Calculations on LiScPd2 (P4/mmm, No. 123) with PET-OMAD-S (machine-learned potential) yield an average linear CTE at room temperature of 13.79 ×10⁻⁶ K⁻¹, a macroscopic Grüneisen parameter at room temperature of 1.710, an isobaric heat capacity C_p at room temperature of 92.72 J/(mol K) and a S(298.15 K) of 126.72 J/(mol K).
With r²SCAN, we obtain for BaCa11 (P6/mmm) an energy above hull (E_hull) of 29 meV per atom, an E_coh per atom of 2.05 eV per atom, an electronic density of states at the Fermi level N(E_F) of 1.16 per eV per atom, a Sommerfeld constant without mass enhancement of 32.8 mJ/(mol K²) and a calculated density of 1.76 g/cm3.
Calculations on Y2AsO (Pmmn, No. 59) with r²SCAN yield an energy above hull (E_hull) of 44 meV per atom, an E_coh per atom of 5.96 eV per atom, an electronic density of states at the Fermi level N(E_F) of 0.33 per eV per atom, a Sommerfeld constant without mass enhancement of 3.16 mJ/(mol K²) and a calculated density of 5.32 g/cm3.
Measurements on CaZrO3 (Pnma) find a standard entropy of 100 J/(mol K) (orthorhombic). With r2SCAN, harmonic, we obtain for orthorhombic CaZrO3 (Pnma, No. 62) a r2SCAN ratio of the top to the bottom of the first phonon gap (1 if gapless) of 1.29, a zero-point energy (ZPE) calculated with r2SCAN of 60.3 meV per atom and a r²SCAN-calculated S_vib at 298 K of 101.5 J/(mol K).
With PBEsol+DMFT, we obtain for Fe3Sn (P63/mmc) an electronic specific heat coefficient of 146.52 mJ/(mol K²).
Calculations on a-Ta17.2Al15.9O66.9 with r2SCAN+rVV10 (remark: a learned potential made the glass) yield a vibrational entropy at room temperature of 2.08 k_B per atom and a phonon zero-point energy of 80.1 meV per atom.
Calculations on mitrofanovite Pt3Te4 with r2SCAN+rVV10, harmonic yield a maximum phonon frequency (r2SCAN) of 181 1/cm, a r²SCAN-calculated S_vib at 298 K of 278.6 J/(mol K) and a r2SCAN+vdW most imaginary phonon frequency (negative, or 0 if there are no imaginary modes) of 0 1/cm.
Experiment gives Nb5Se4 (I4/m) a Sommerfeld coefficient of 18.09 mJ/(mol K²) (at a low temperature, by heat capacity, on a polycrystal). Calculations on Nb5Se4 (I4/m, No. 87) with r²SCAN yield an energy above hull (E_hull) of 12 meV per atom, an E_coh per atom of 5.50 eV per atom, an electronic density of states at the Fermi level N(E_F) of 0.53 per eV per atom, a Sommerfeld constant without mass enhancement of 11.34 mJ/(mol K²) and a calculated density of 7.60 g/cm3.
In the lab, BaS (Fm-3m) shows a heat capacity of 49.38 J/(mol K) (295 K, low-temperature calorimetry). In the lab, BaS (cubic, Fm-3m) shows a linear thermal expansion coefficient of 12 10⁻⁶/K (298 to 1273 K). With PET-OMAD-S (machine-learned potential), we obtain for BaS (P63/mmc, No. 194) a lowest zone-center optical phonon frequency (negative if imaginary) of 78.07 1/cm, an average linear CTE at room temperature of 18.21 ×10⁻⁶ K⁻¹, a linear thermal expansion coefficient perpendicular to the c axis at room temperature of 19.13 ×10⁻⁶ K⁻¹, an α_c at room temperature of 16.37 ×10⁻⁶ K⁻¹, a macroscopic Grüneisen parameter at room temperature of 1.773 and an isobaric heat capacity C_p at room temperature of 49.48 J/(mol K).
Experiment gives unstrained Co (hex, P63/mmc) a Sommerfeld coefficient of 4.7 mJ/(mol K²). Calculations on hcp Co (P63/mmc) (-0.8% uniaxial strain along [1-100]) with PBEsol+DMFT yield an electronic specific heat coefficient of 12.29 mJ/(mol K²).
Calculations on ZnAl2S4 (P21) with r2SCAN, harmonic yield a r2SCAN ratio of the top to the bottom of the first phonon gap (1 if gapless) of 1.06, a zero-point energy (ZPE) calculated with r2SCAN of 47.9 meV per atom and a r²SCAN-calculated S_vib at 298 K of 189.0 J/(mol K).
With r²SCAN, we obtain for CaRhPdAs2 (I-4m2, No. 119) an energy above hull (E_hull) of 89 meV per atom, an E_coh per atom of 4.25 eV per atom, an electronic density of states at the Fermi level N(E_F) of 0.75 per eV per atom, a Sommerfeld constant without mass enhancement of 8.85 mJ/(mol K²) and a calculated density of 7.17 g/cm3.
As measured, Ga2Se3 (Cc) has a linear thermal expansion coefficient of 8.9 10⁻⁶/K (monoclinic). As measured, Ga2Se3 (phase not stated) has a standard entropy of 192.1 J/(mol K) (298 K). As measured, Ga2Se3 (α, F-43m) has a heat capacity of 116.3 J/(mol K) (298 K). Calculations on monoclinic Ga2Se3 with r²SCAN yield a lowest zone-center optical phonon frequency (negative if imaginary) of 51.26 1/cm, an average linear CTE at room temperature of 9.966 ×10⁻⁶ K⁻¹, a macroscopic Grüneisen parameter at room temperature of 0.640, an isobaric heat capacity C_p at room temperature of 118.20 J/(mol K) and a S(298.15 K) of 180.40 J/(mol K).
With r²SCAN, we obtain for Li2MnCrSe4 (P2/m, No. 10) an energy above hull (E_hull) of 18 meV per atom, an E_coh per atom of 3.55 eV per atom, an electronic density of states at the Fermi level N(E_F) of 0.25 per eV per atom, a Sommerfeld constant without mass enhancement of 4.72 mJ/(mol K²) and a calculated density of 4.83 g/cm3.
Calculations on BaGa2Ge2O8 (P21/c, No. 14) with r²SCAN yield a heat capacity at constant volume (50 K) of 53 J/(mol K), a heat capacity at constant volume (100 K) of 116 J/(mol K), a heat capacity at constant volume (200 K) of 194 J/(mol K), a heat capacity at constant volume (298 K) of 239 J/(mol K), a heat capacity at constant volume (600 K) of 295 J/(mol K) and a heat capacity at constant volume (1000 K) of 313 J/(mol K).
With PBEsol+DMFT, we obtain for Y4PdNi2Zn (R-3m, No. 166) an electronic specific heat coefficient of 18.928 mJ/(mol K²).
With r²SCAN, we obtain for PdAuSn2 (P-3m1) an energy above hull (E_hull) of 0.0 meV per atom, an E_coh per atom of 3.84 eV per atom, an electronic density of states at the Fermi level N(E_F) of 0.32 per eV per atom, a Sommerfeld constant without mass enhancement of 3.04 mJ/(mol K²), a calculated density of 10.54 g/cm3 and a formation energy per atom including spin-orbit coupling of -0.331 eV per atom.
Calculations on TiAuAl2 (P4/mmm, No. 123) with PBEsol+DMFT yield an electronic specific heat coefficient of 5.312 mJ/(mol K²).
With r²SCAN, we obtain for PtAg2Au9 (P4/mmm, No. 123) an energy above hull (E_hull) of 9 meV per atom, an E_coh per atom of 3.55 eV per atom, an electronic density of states at the Fermi level N(E_F) of 0.24 per eV per atom, a Sommerfeld constant without mass enhancement of 6.7 mJ/(mol K²), a calculated density of 17.5 g/cm3 and a formation energy per atom including spin-orbit coupling of -0.030 eV per atom.
Calculations on MnCo3 (I4/mmm, No. 139) with PBEsol+DMFT yield an electronic specific heat coefficient of 44.12 mJ/(mol K²).
Calculations on Mg2HgCdSe4 (I-42m, No. 121) with r2SCAN+rVV10, harmonic, at constant volume yield a constant-volume heat capacity at 298 K (r2SCAN, harmonic approximation) of 188.0 J/(mol K).
Calculations on SrFe2SiP (I4mm) with PBEsol+DMFT yield an electronic specific heat coefficient of 10.950 mJ/(mol K²).
With r²SCAN, we obtain for ThTi2O6 (C2/c, No. 15) a heat capacity at constant volume (50 K) of 24.3 J/(mol K), a heat capacity at constant volume (100 K) of 64.8 J/(mol K), a heat capacity at constant volume (200 K) of 133.2 J/(mol K), a heat capacity at constant volume (298 K) of 170.1 J/(mol K), a heat capacity at constant volume (600 K) of 207.9 J/(mol K) and a heat capacity at constant volume (1000 K) of 217.8 J/(mol K).
With PBEsol+DMFT, we obtain for Hf5MoCo4 (P4/mmm, No. 123) ([100]–[001] shear strain: +1.5%) an electronic specific heat coefficient of 42.80 mJ/(mol K²).
Calculations on PtB (P-3m1, No. 164) with r²SCAN yield a lowest zone-center optical phonon frequency (negative if imaginary) of 70.06 1/cm, an average linear CTE at room temperature of 7.024 ×10⁻⁶ K⁻¹, a linear thermal expansion coefficient perpendicular to the c axis at room temperature of 8.219 ×10⁻⁶ K⁻¹, an α_c at room temperature of 4.633 ×10⁻⁶ K⁻¹, a macroscopic Grüneisen parameter at room temperature of 1.629 and an isobaric heat capacity C_p at room temperature of 38.50 J/(mol K).
Calculations on Ba2Ir3AuSn4 (P-4m2) with r²SCAN yield an energy above hull (E_hull) of 73 meV per atom, an E_coh per atom of 4.68 eV per atom, an electronic density of states at the Fermi level N(E_F) of 0.66 per eV per atom, a Sommerfeld constant without mass enhancement of 15.6 mJ/(mol K²), a calculated density of 10.51 g/cm3 and a formation energy per atom including spin-orbit coupling of -0.477 eV per atom.
Calculations on VFeCoGa (F-43m, No. 216) (-1.6% (001) biaxial strain) with PBEsol+DMFT yield an electronic specific heat coefficient of 23.564 mJ/(mol K²).
Calculations on LuTe (P-6m2, No. 187) with r²SCAN yield a lowest zone-center optical phonon frequency (negative if imaginary) of 131.8 1/cm, an average linear CTE at room temperature of 12.44 ×10⁻⁶ K⁻¹, a linear thermal expansion coefficient perpendicular to the c axis at room temperature of 12.42 ×10⁻⁶ K⁻¹, an α_c at room temperature of 12.48 ×10⁻⁶ K⁻¹, a macroscopic Grüneisen parameter at room temperature of 1.658 and an isobaric heat capacity C_p at room temperature of 51.06 J/(mol K).
With r²SCAN, we obtain for Mn5Si (P4/mmm, No. 123) an energy above hull (E_hull) of 106 meV per atom, an E_coh per atom of 3.55 eV per atom, an electronic density of states at the Fermi level N(E_F) of 0.56 per eV per atom, a Sommerfeld constant without mass enhancement of 7.92 mJ/(mol K²) and a calculated density of 6.43 g/cm3.
With r2SCAN+U+rVV10, we obtain for CsW3Cl9 (P-3, No. 147) a heat capacity at constant volume (50 K) of 104 J/(mol K), a heat capacity at constant volume (100 K) of 195 J/(mol K), a heat capacity at constant volume (200 K) of 276 J/(mol K), a heat capacity at constant volume (298 K) of 300 J/(mol K), a heat capacity at constant volume (600 K) of 317 J/(mol K) and a heat capacity at constant volume (1000 K) of 322 J/(mol K).
Calculations on Mn2O3F (C2) with r2SCAN+U yield an energy above hull (E_hull) of 44 meV per atom, an electronic density of states at the Fermi level N(E_F) of 0.17 per eV per atom, a Sommerfeld constant without mass enhancement of 2.40 mJ/(mol K²) and a calculated density of 4.87 g/cm3.
In experiments on NaAl(CO3)(OH)2 (Imma), the heat capacity is 142.59 J/(mol K) (dawsonite, 298.15 K). Calculations on NaAl(CO3)(OH)2 (Imma) with r²SCAN yield a heat capacity at constant volume (50 K) of 17 J/(mol K), a heat capacity at constant volume (100 K) of 52 J/(mol K), a heat capacity at constant volume (200 K) of 103 J/(mol K), a heat capacity at constant volume (298 K) of 138 J/(mol K), a heat capacity at constant volume (600 K) of 193 J/(mol K) and a heat capacity at constant volume (1000 K) of 218 J/(mol K).